Simulation summary

Task: estimate the r²SCAN+U result for Mn2Ge3O8 (space group C2/m) (evaluated at temperature T = 600 K).
Answer: force from third-order IFCs as % of that from second-order IFCs at classical thermal displacements 18, percent of heat-carrying phonon scattering due to four-phonon processes 8 and percentage of κ_lat carried by phonon coherences 13

Task: estimate the r²SCAN+rVV10 with HSE06 band edges result for Ti on Nb's site in Ag3NbS4 (space group P-43m) (in the growth that favours it most) (remark: further charges may be stable).
Answer: defect formation energy E^f for a mid-gap Fermi level 0.07 eV

Q: What does r2SCAN give for Ni6CuZn2 (space group C2/m)?
A: The 46 component of the elastic stiffness tensor in Voigt notation is -3.9 GPa.

Q: What does r²SCAN with HSE06 band edges give for an yttrium atom occupying a magnesium lattice site in tetragonal magnesium fluoride (at the allowed chemical potentials that minimize its formation energy) (remark: further charges may be stable)?
A: The defect formation energy E^f for a mid-gap Fermi level is -1.15 eV.

Task: estimate the r²SCAN+U result for CuMn2(PO4)2 (space group P-1).
Answer: P a-axis RMS displacement at 298 K 0.074 Å, u_rms(P) along b at 298 K 0.076 Å, 298 K rms displacement ⟨u_c²⟩^(1/2) of phosphorus atoms 0.074 Å, O a-axis RMS displacement at 298 K 0.097 Å, u_rms(O) along b at 298 K 0.095 Å and 298 K rms displacement ⟨u_c²⟩^(1/2) of oxygen atoms 0.098 Å

Task: estimate the r2SCAN result for Ag2ScInS4 (space group I-4) (evaluated at temperature T = 300 K).
Answer: single-grain lattice thermal conductivity κl (a axis, 100 nm grain) 0.50 W/(m K), lattice thermal conductivity κL of an individual 100 nm crystallite along the b axis 0.50 W/(m K) and c-axis κph within one 100 nm crystallite 0.45 W/(m K)

Q: What does r²SCAN shifted to the HSE06 gap give for Cs2RbHgH5 (space group I4/mcm)?
A: The RI at 589 nm (polarization ⊥ c) is 1.84 and the nc(589 nm) is 1.86.

Q: What does r2SCAN give for Cu3ZrO5 (space group P21)?
A: The volumetric mass density is 6.16 g cm⁻³, the E_hull (compound itself excluded from the hull) is 41 meV atom⁻¹ and the E_coh per atom is 5.23 eV atom⁻¹.

Q: What does r2SCAN give for LiY2Ti2O5S2 (space group Immm)?
A: The electric field gradient Vzz at Li is 0.34 ×10²¹ V/m², the (Vxx − Vyy)/Vzz at the Li site is 0.24, the magnitude of the Li quadrupole coupling constant is 0.326 MHz, the max. NQR freq. (Li) is 0.164 MHz, the electric field gradient Vzz at Y is -3.60 ×10²¹ V/m² and the (Vxx − Vyy)/Vzz at the Y site is 0.01.

Q: What does r2SCAN give for SrRu2B2 (space group I4/mmm)?
A: The small-sphere absorption in water over the 400–700 nm range is 13 μm²/μm³ and the small-sphere absorption in water over the 700–1350 nm range is 6.2 μm²/μm³.

Q: What does PBEsol give for SnZn4Se5 (space group I-4m2) (remark: doubtful: two programs disagree under PBEsol)?
A: The lowest ω_opt(Γ) (< 0 if imaginary) is -26.59 1/cm.

Q: What does r2SCAN give for AgMgScF6 (space group P-31c)?
A: The E above hull is 52 meV atom⁻¹, the E_coh per atom is 4.92 eV atom⁻¹ and the volumetric mass density is 3.83 g cm⁻³.

Q: What does r²SCAN with HSE06 band edges give for an aluminum atom occupying a silicon lattice site in Be2GeSiP4 (space group I-4) (at the allowed chemical potentials that minimize its formation energy)?
A: The defect formation energy at the valence band maximum (q = 0) is 1.12 eV and the defect formation energy at the valence band maximum (q = -1) is 1.19 eV.

Task: estimate the r2SCAN result for BaNiSi (space group P213).
Answer: atomic volume 23 Å³/atom

Q: What does r²SCAN + SOC give for Cu2ZnSiSe4 (space group I-4)?
A: The spin-orbit split-off energy is 0.13 eV, the valence-band spin-splitting energy is 7 meV, the coefficient α of the SOC-induced valence-band spin splitting is 0.18 eV Å and the spin-orbit-induced spin splitting in the conduction band is 0.00 meV.

Task: estimate the r²SCAN shifted to the HSE06 gap result for Sr2AlH7 (space group C2/c).
Answer: direct absorption edge (α = 1 μm⁻¹) 4.40 eV, theoretical absorption onset energy minus bandgap 0.30 eV, direct absorption edge (α = 10 μm⁻¹) 4.53 eV, absorption coefficient at 589 nm from direct transitions 0.00 per μm and photovoltaic efficiency limit of a 0.5 μm film from direct optical transitions 0.0 %

Q: What does r2SCAN give for Hf2TaZn6 (space group P6/mmm)?
A: The imaginary part of the interband dielectric function at 3 eV is 13 and the imaginary part of the interband dielectric function at 5 eV is 14.

Task: estimate the HSE06@PBE result for KSnSb (space group P63mc).
Answer: theoretical energy gap 0.5 eV
Experiment gives KSnSb (P63mc) a band gap of 0.54 eV (powder, diffuse reflectance).

Task: estimate the r2SCAN result for thallium tetrafluoroaluminate (TlAlF4) (space group C2/c).
Answer: ratio of bulk to shear moduli (K/G) 1.69, longitudinal speed of sound 3.83 km/s, vt 2.20 km/s, Debye velocity 2.45 km/s, Debye temp. 305 K and minimum lattice thermal conductivity κ_min 0.80 W/(m K)

Task: estimate the PBEsol result for a neutral tantalum-on-hafnium antisite defect in HfTaVC2 (space group R3m) (supercell size: 35 atoms, reference: pure elements).
Answer: E_f -0.1 eV

Q: What does r2SCAN give for CaYAgSe3 (space group C2/m)?
A: The electron DOS mass mde is 0.47 m_e, the effective density of states in the conduction band at 300 K is 8.2e+18 cm⁻³, the E_CB2 − E_CB1 is 0.64 eV, the effective mass of holes is 0.51 m_e, the DOS effective mass m*_DOS (holes) is 0.94 m_e and the effective density of states at the valence band edge at 300 K is 2.3e+19 cm⁻³.

Q: What does a dielectric-dependent hybrid + SOC give for β-Al1.5Ga0.5O3/β-Al0.25In0.25Ga1.5O3 on β-Al0.5Ga1.5O3(010)?
A: The conduction-band offset (β-Al0.25In0.25Ga1.5O3 minus β-Al1.5Ga0.5O3) is -1.565 eV, the theoretical bandgap of β-Al1.5Ga0.5O3 is 6.785 eV and the theoretical bandgap of β-Al0.25In0.25Ga1.5O3 is 5.059 eV.

Task: estimate the r2SCAN result for MnNi6Ir (space group P4/mmm).
Answer: DOS(EF) (with SOC) 0.92 per eV per atom and cohesive energy per atom with spin-orbit coupling (SOC) 4.72 eV atom⁻¹

Q: What does r²SCAN+rVV10 give for Tl3YBi2S6 (space group C2/m)?
A: The bulk elastic modulus is 50 GPa.

Task: estimate the r²SCAN+U result for Li4CrNbW2O12 (space group P1).
Answer: me* at 7° from b 0.86 m_e, conduction-band effective mass 8° off the bc-plane normal 2.9 m_e and me* (5° from c*) 5.2 m_e

Q: What does PBEsol give for a neutral missing antimony atom (next to 4 Ag and 2 Sn) in AgSn4Sb5 (space group I4/mmm) (supercell size: 50 atoms, reference: pure elements)?
A: The E_f is 0.3 eV.

Q: What does r²SCAN+rVV10 with HSE06 band edges give for Fdd2 Ag2O3(010) on I4/m XeIF7(001)?
A: The valence-band offset (Ag2O3 minus XeIF7) is 3.03 eV and the conduction-band offset (Ag2O3 minus XeIF7) is 0.04 eV.

Q: What does HSE06 give for a lead atom occupying a nickel lattice site in LaNiO3 (space group R-3c) (sublattice concentration 1/8)?
A: The DOS within ~0.4 eV of EF is 0.155 states/eV per atom.

Q: What does r2SCAN give for LaMnN3 (space group P-1)?
A: The antiferromagnetic-to-paramagnetic transition temperature is 828 K, the mean-field estimate of the ordering temperature is 2380 K, the Weiss temperature θW is 623 K, the spin-wave bandwidth is 788 meV, the spin-wave velocity along the fastest direction is 140 km/s and the minimum spin-wave velocity is 27 km/s.

Q: What does MS0 give for SrCu2Al (space group R-3m)?
A: The atomic volume is 21 Å³/atom.

Task: estimate the r2SCAN result for SrAcON (space group P4/mmm).
Answer: valence-band separation Ev1 − Ev2 0.00 eV

Q: What does r²SCAN + SOC give for negative charge carriers (e⁻) in SbS2 (space group C2/m) (remark: The undoped crystal's own electrons and holes change the coefficient by 10 μV/K or more up to 10¹⁸ per cm³ at 900 K, and the second set's often at heavier doping and lower temperature too. Those values hang on the gap, and on giving electrons and holes the same relaxation time. r2SCAN usually makes a gap too narrow. HSE06 gives these bands a gap of 1.34 eV)?
A: The thermoelectric power at 600 K and a carrier density of 1e+18 cm⁻³ is -599 uV/K, the thermoelectric power at 600 K and a carrier density of 1e+19 cm⁻³ is -403 uV/K, the thermoelectric power at 600 K and a carrier density of 1e+20 cm⁻³ is -221 uV/K and the thermoelectric power at 600 K and a carrier density of 1e+21 cm⁻³ is -83 uV/K.